Calculations on Ag2PbSe2 (P-3m1, no. 164) with DFT (r2SCAN) yield a S(298.15 K) of 256.80 J/(mol K).
With DFT (r2SCAN), we obtain for CaLuS2 (P4/mmm, no. 123) a S(298.15 K) of 118.24 J/(mol K).
Calculations on hcp Pb (P63/mmc) with DFT (PBEsol) yield a S(298.15 K) of 63.11 J/(mol K). As measured, Pb (Fm-3m) has a standard entropy of 64.8 J/(mol K) (298.15 K, evaluated compilation).
With DFT (PBEsol), we obtain for 4H-CSi (at 7.5 GPa) a S(298.15 K) of 16.632 J/(mol K). When CSi (phase not stated) at ambient pressure is measured, the standard entropy is 16.6 J/(mol K) (298 K).
Calculations on Pb2SnSe3 (P-3m1) with PET-OMAD-S (machine-learned potential) yield a S(298.15 K) of 310.56 J/(mol K).
Calculations on CaMg2SbAs (P3m1) with PET-OMAD-S (machine-learned potential) yield a S(298.15 K) of 169.20 J/(mol K).
With PET-OMAD-S (machine-learned potential), we obtain for Al2As2Ca (R-3m, no. 166) a S(298.15 K) of 150.10 J/(mol K).
Calculations on AlN (R3m, no. 160) with PET-OMAD-S (machine-learned potential) yield a S(298.15 K) of 20.68 J/(mol K). When AlN (P63mc) is measured, the standard entropy is 20.8 J/(mol K) (298 K).
Calculations on Al3PtRhRu (P4mm, no. 99) with DFT (PBEsol) yield a S(298.15 K) of 163.02 J/(mol K).
Calculations on β-O3Te (at 2 GPa) with DFT (r2SCAN) yield a S(298.15 K) of 60.12 J/(mol K). In the lab, O3Te (R-3c) at ambient pressure shows a standard entropy of 63.48 J/(mol K) (298 K).
With DFT (PBEsol), we obtain for Ca3N2 (P63/mmc, no. 194) a S(298.15 K) of 123.35 J/(mol K). Experimentally, Ca3N2 (Ia-3) has a standard entropy of 108 J/(mol K) (298 K).
With DFT (PBEsol), we obtain for GaSb (R-3m) a S(298.15 K) of 78.42 J/(mol K). In experiments on GaSb (F-43m), the standard entropy is 18.18 cal/(mol K) (298.15 K).
Calculations on C2GeSi (R3m, no. 160) with DFT (PBEsol) yield a S(298.15 K) of 44.88 J/(mol K).
Calculations on Au2Zr (I4/mmm, no. 139) with PET-OMAD-S (machine-learned potential) yield a S(298.15 K) of 127.44 J/(mol K).
With DFT (PBEsol), we obtain for HfZrB4 (P6/mmm) a S(298.15 K) of 76.86 J/(mol K).
With PET-OMAD-S (machine-learned potential), we obtain for MgMoN2 (P63/mmc, no. 194) (at 3 GPa) a S(298.15 K) of 47.36 J/(mol K).
With DFT (r2SCAN), we obtain for Ba2CaSe3 (P-3m1, no. 164) a S(298.15 K) of 254.04 J/(mol K).
Calculations on BaO (P63/mmc, no. 194) with DFT (PBEsol) yield a S(298.15 K) of 69.40 J/(mol K). Experiment gives BaO (Fm-3m) a standard entropy of 70.2 J/(mol K) (298 K).
Calculations on TaAl3 (P4/mmm) with PET-OMAD-S (machine-learned potential) yield a S(298.15 K) of 113.08 J/(mol K).
With PET-OMAD-S (machine-learned potential), we obtain for CHfOZr (P4/mmm, no. 123) a S(298.15 K) of 91.56 J/(mol K).
With DFT (r2SCAN), we obtain for AsBa (P-6m2, no. 187) a S(298.15 K) of 90.06 J/(mol K).
With PET-OMAD-S (machine-learned potential), we obtain for Al5Mo (P6322, no. 182) a S(298.15 K) of 138.00 J/(mol K).
With DFT (PBEsol), we obtain for B2V (R-3m, no. 166) a S(298.15 K) of 34.83 J/(mol K). When B2V (P6/mmm) is measured, the standard entropy is 30.12 J/(mol K) (298.15 K).
With DFT (r2SCAN), we obtain for MgZrGa2 (P4/mmm) a S(298.15 K) of 126.76 J/(mol K).
Calculations on α-quartz O2Si (P3221, no. 154) (at 1.5 GPa) with DFT (PBEsol) yield a S(298.15 K) of 42.99 J/(mol K). In the lab, O2Si (quartz, P3121) at ambient pressure shows a standard entropy of 41.87 J/(mol K) (298 K).
With DFT (PBEsol), we obtain for D019 Al3Ti a S(298.15 K) of 94.36 J/(mol K). Experimentally, Al3Ti (I4/mmm) has a standard entropy of 92.4 J/(mol K) (powder, 298.15 K, adiabatic calorimetry).
Calculations on MoNi2 (P6/mmm, no. 191) with DFT (r2SCAN) yield a S(298.15 K) of 86.79 J/(mol K).
Calculations on N2Sr (I4/mmm, no. 139) with PET-OMAD-S (machine-learned potential) yield a S(298.15 K) of 73.59 J/(mol K).
Calculations on Au2In (I4/mmm, no. 139) with DFT (PBEsol) yield a S(298.15 K) of 151.38 J/(mol K).
With DFT (PBEsol), we obtain for MgN2Sn (P3m1, no. 156) a S(298.15 K) of 73.28 J/(mol K).
With PET-OMAD-S (machine-learned potential), we obtain for Al2GaN3 (P-3m1, no. 164) a S(298.15 K) of 81.36 J/(mol K).
With DFT (r2SCAN), we obtain for Mg3N2 (P63/mmc) a S(298.15 K) of 78.60 J/(mol K). Measurements on Mg3N2 (Ia-3) find a standard entropy of 87.9 J/(mol K) (298 K).